Simulation summary

Compound & Space group & Theory & Remark & Result & observed \\
\hline
Ba3InSe4Cl & I4/mcm & r2SCAN and r2SCAN+rVV10 & - & electronic part of the relative permittivity (ε$_{el}$) 5.20; refractive index (RI) 2.28; optical birefringence 0.102; below-gap reflectance 0.152; electronic polarisability 38.3 Å³ per formula unit; max. polar LO freq. 263 cm-1 & - \\
Li8TaNb7O24 & R3 & HSE06 hybrid DFT & - & electronic part of the relative permittivity (ε$_{el}$) 4.56; refractive index (RI) 2.13; optical birefringence 0.052; below-gap reflectance 0.131; electronic polarisability 54.7 Å³ per formula unit & - \\
Li$_4$Sr$_3$Ge$_2$N$_6$ & C2/m & r2SCANh & - & electronic part of the relative permittivity (ε$_{el}$) 4.77; wavenumber of the lowest optical phonon at the Γ point 50 cm-1; highest phonon frequency at Γ with the non-analytical term correction 801 cm-1 & - \\
KSn$_2$(AsO$_4$)$_3$ & R$\bar{3}$c & r2SCAN meta-GGA & has imaginary modes & electronic part of the relative permittivity (ε$_{el}$) 2.92; refractive index (RI) 1.71; optical birefringence 0.011; below-gap reflectance 0.069; electronic polarisability 25.7 Å³ per formula unit; max. polar LO freq. 1013 cm-1 & - \\
sodium triniobate & Pmmn & HSE06 hybrid DFT & - & electronic part of the relative permittivity (ε$_{el}$) 3.72; refractive index (RI) 1.93; optical birefringence 0.225; below-gap reflectance 0.101; electronic polarisability 19.4 Å³ per formula unit & - \\
cristobalite-type boron arsenate & - & HSE06 hybrid DFT & - & electronic part of the relative permittivity (ε$_{el}$) 2.76; refractive index (RI) 1.66; optical birefringence 0.011; below-gap reflectance 0.062; electronic polarisability 6.06 Å³ per formula unit & refractive index 1.68 (tetragonal, at 589 nm) \\
ZnInGaSe2S2 & C2 & r2SCAN meta-GGA & - & electronic part of the relative permittivity (ε$_{el}$) 6.03; ionic part of the relative permittivity 3.37; refractive index (RI) 2.46; optical birefringence 0.035; below-gap reflectance 0.177; electronic polarisability 25.5 Å³ per formula unit & - \\
LiNd$_2$OsO$_6$ & P2$_1$/c & HSE06 hybrid DFT & - & electronic part of the relative permittivity (ε$_{el}$) 4.65; refractive index (RI) 2.16; optical birefringence 0.061; below-gap reflectance 0.134; electronic polarisability 15.9 Å³ per formula unit & - \\
indium(III) selenide & P$\bar{3}$m1 & r2SCAN and r2SCAN+rVV10 & has imaginary modes & electronic part of the relative permittivity (ε$_{el}$) 8.85; refractive index (RI) 2.97; optical birefringence 0.450; below-gap reflectance 0.247; electronic polarisability 22.3 Å³ per formula unit; max. polar LO freq. 215 cm-1 & In2Se3 (phase not stated): electronic permittivity 9.53 \\
La$_4$Cu$_6$MgS$_{10}$ & P$\bar{1}$ & r2SCAN meta-GGA & - & electronic part of the relative permittivity (ε$_{el}$) 8.13; ionic part of the relative permittivity 10.2; refractive index (RI) 2.85; optical birefringence 0.095; below-gap reflectance 0.231; electronic polarisability 68.5 Å³ per formula unit & - \\
MgCrSF5 & P-1 & r2SCAN+U and HSE06 & - & electronic part of the relative permittivity (ε$_{el}$) 2.96; refractive index (RI) 1.72; optical birefringence 0.425; below-gap reflectance 0.070; electronic polarisability 10.3 Å³ per formula unit; max. polar LO freq. 650 cm-1 & - \\
wurtzite aluminum nitride & - & HSE06 hybrid DFT & - & electronic part of the relative permittivity (ε$_{el}$) 4.15; refractive index (RI) 2.04; optical birefringence 0.044; below-gap reflectance 0.117; electronic polarisability 2.54 Å³ per formula unit & electronic permittivity 4.6, refractive index 2.15 (wurtzite, 300 K, infrared) \\
Y$_2$SiO$_4$Se & Pbcm & HSE06 hybrid DFT & - & electronic part of the relative permittivity (ε$_{el}$) 4.58; refractive index (RI) 2.14; optical birefringence 0.022; below-gap reflectance 0.132; electronic polarisability 14.6 Å³ per formula unit & - \\
gallium phosphite & P6$_3$/m & HSE06 hybrid DFT & - & electronic part of the relative permittivity (ε$_{el}$) 2.60; refractive index (RI) 1.61; optical birefringence 0.026; below-gap reflectance 0.055; electronic polarisability 16.4 Å³ per formula unit & - \\
PrB2O4Cl & P-1 & HSE06 hybrid DFT & - & electronic part of the relative permittivity (ε$_{el}$) 3.13; refractive index (RI) 1.77; optical birefringence 0.052; below-gap reflectance 0.077; electronic polarisability 10.5 Å³ per formula unit & - \\
diopside (calcium magnesium metasilicate) & - & r2SCAN meta-GGA & - & electronic part of the relative permittivity (ε$_{el}$) 2.85; ionic part of the relative permittivity 5.20; refractive index (RI) 1.69; optical birefringence 0.037; below-gap reflectance 0.066; electronic polarisability 10.0 Å³ per formula unit & refractive index 1.695 (powder, white light), size of the birefringence 0.029 (diopside, at 589 nm) \\
palladium acetate & P2$_1$/m & HSE06 hybrid DFT & - & electronic part of the relative permittivity (ε$_{el}$) 2.62; refractive index (RI) 1.62; optical birefringence 0.096; below-gap reflectance 0.056; electronic polarisability 13.6 Å³ per formula unit & - \\
Nb2P4O15 & P21 & r2SCAN meta-GGA & - & electronic part of the relative permittivity (ε$_{el}$) 2.84; ionic part of the relative permittivity 4.36; refractive index (RI) 1.69; optical birefringence 0.040; below-gap reflectance 0.065; electronic polarisability 26.8 Å³ per formula unit & - \\
α-germanium selenide & Pnma & r2SCAN+D3 & D3 may have made this false & electronic part of the relative permittivity (ε$_{el}$) 12.2 & - \\
EuMnSbF & P4/nmm & PBEsol+U & - & electronic part of the relative permittivity (ε$_{el}$) 8.38; ionic part of the relative permittivity 8.02; refractive index (RI) 2.90; optical birefringence 0.592; below-gap reflectance 0.237; electronic polarisability 14.9 Å³ per formula unit & - \\
Mn$_2$Si(P$_2$O$_7$)$_2$ & C2/c & r2SCAN+U and HSE06 & - & electronic part of the relative permittivity (ε$_{el}$) 2.55; ionic part of the relative permittivity 3.71; refractive index (RI) 1.60; optical birefringence 0.015; below-gap reflectance 0.053; electronic polarisability 21.4 Å³ per formula unit & - \\
Ba$_2$CaUO$_6$ & P2$_1$/c & HSE06 hybrid DFT & - & electronic part of the relative permittivity (ε$_{el}$) 3.75; refractive index (RI) 1.94; optical birefringence 0.019; below-gap reflectance 0.102; electronic polarisability 18.7 Å³ per formula unit & - \\
Na$_2$LiBe$_2$F$_7$ & P$\bar{4}$2$_1$m & r2SCAN meta-GGA & - & electronic part of the relative permittivity (ε$_{el}$) 1.78; lowest optical phonon frequency 34 cm-1; highest phonon frequency at Γ with the non-analytical term correction 1026 cm-1; dielectric factor 1/ε∞ − 1/ε0 in the Fröhlich coupling 0.405 & - \\
antifluorite magnesium germanide & Fm$\bar{3}$m & PBE+D3 & - & electronic part of the relative permittivity (ε$_{el}$) 15.8 & electronic permittivity 13.9 \\
Cs3BS3 & P21/c & r2SCAN and r2SCAN+rVV10 & - & electronic part of the relative permittivity (ε$_{el}$) 3.43; ionic part of the relative permittivity 3.88; refractive index (RI) 1.85; optical birefringence 0.056; below-gap reflectance 0.089; electronic polarisability 24.3 Å³ per formula unit & - \\
BaSrMgSi$_2$O$_7$ & P2$_1$ & r2SCAN meta-GGA & - & electronic part of the relative permittivity (ε$_{el}$) 2.77; ionic part of the relative permittivity 5.09; refractive index (RI) 1.67; optical birefringence 0.022; below-gap reflectance 0.062; electronic polarisability 15.4 Å³ per formula unit & - \\
CuPtTeO$_6$ & C2/c & HSE06 hybrid DFT & - & electronic part of the relative permittivity (ε$_{el}$) 5.01; refractive index (RI) 2.24; optical birefringence 0.352; below-gap reflectance 0.146; electronic polarisability 13.9 Å³ per formula unit & - \\
CaAg$_2$ZrF$_8$ & I$\bar{4}$ & HSE06 hybrid DFT & - & electronic part of the relative permittivity (ε$_{el}$) 2.49; refractive index (RI) 1.58; optical birefringence 0.020; below-gap reflectance 0.050; electronic polarisability 13.3 Å³ per formula unit & - \\
MoO2F2 & Pmc21 & r2SCAN and r2SCAN+rVV10 & has imaginary modes & electronic part of the relative permittivity (ε$_{el}$) 2.55; ionic part of the relative permittivity 1.56; refractive index (RI) 1.60; optical birefringence 0.316; below-gap reflectance 0.053; electronic polarisability 7.99 Å³ per formula unit & - \\
AgAlTeS & Cc & r2SCAN and r2SCAN+rVV10 & - & electronic part of the relative permittivity (ε$_{el}$) 6.55; ionic part of the relative permittivity 2.29; refractive index (RI) 2.56; optical birefringence 0.093; below-gap reflectance 0.192; electronic polarisability 15.6 Å³ per formula unit & - \\
Tm$_2$MgSe$_4$ spinel & - & r2SCAN and r2SCAN+rVV10 & - & electronic part of the relative permittivity (ε$_{el}$) 5.62; ionic part of the relative permittivity 6.51; refractive index (RI) 2.37; optical birefringence 0.000; below-gap reflectance 0.165; electronic polarisability 27.1 Å³ per formula unit & - \\
ZnNi$_3$B$_4$O$_{10}$ & P1 & HSE06, on the structure from r2SCAN+U & - & electronic part of the relative permittivity (ε$_{el}$) 3.26 & - \\